Computed values

When a Cu vacancy in wurtzite-stannite Cu2MgSiS4 is calculated with a hydrogen-like model (on r2SCAN's band mass) (remark: a hydrogen-like estimate), the defect's acceptor level by HSE06, above the valence-band top is 0.21 eV and the defect's deepest level by HSE06, from the nearer band edge is 0.21 eV.
When LiHfIrSn (space group F-43m, cubic) is calculated with r2SCAN meta-GGA, the energy above competing phases is -90 meV/atom.
When LiH5TeO6 (space group Pc, monoclinic) is calculated with r2SCAN+rVV10, the formation energy is -1.2 eV/atom.
We ran HSE06 hybrid DFT on YInF6 (space group P-6, hexagonal) and found that its calculated least direct gap is 7.31 eV.
When YAgS2 (space group Pnma) is calculated with r2SCAN with independent particles and HSE06's gap, where absorption reaches 1 per μm, the photon energy at which absorption reaches 1 per μm is 3.31 eV.
When KYHgTe3 (space group Cmcm) is calculated with r2SCAN+rVV10 (remark: without LO-TO splitting), the highest zone-center phonon frequency is 176 cm-1.
When InSe (space group I-4) is calculated with vdW-DF3-opt2, the formation energy is -0.4 eV/atom. When InSe (R3m) is measured, the formation enthalpy is -118 kJ/mol (at 298 K).
We ran HSEsol on Tl2TeCl6 (space group Fm-3m, cubic) and found that its calculated band gap is 3.1 eV.
When SiGe7 (space group P3m1) (-1.5% uniaxial strain along [0001]) is calculated with GFN1-xTB (tight binding) (remark: without LO-TO splitting), the highest zone-center phonon frequency is 320 cm-1.
When SrAl2 (space group Imma) is calculated with DFT (PBEsol), the rise of the phonon-limited resistivity with temperature at 300 K is 0.38 % per K.
We ran DFT-LDA on Ta2IrCu (space group I4/mmm) and found that its volume is 15 Å³/atom.
We ran r2SCAN+rVV10 on HeHg2SbF6 (space group P-1, triclinic) and found that its volume is 16 Å³/atom.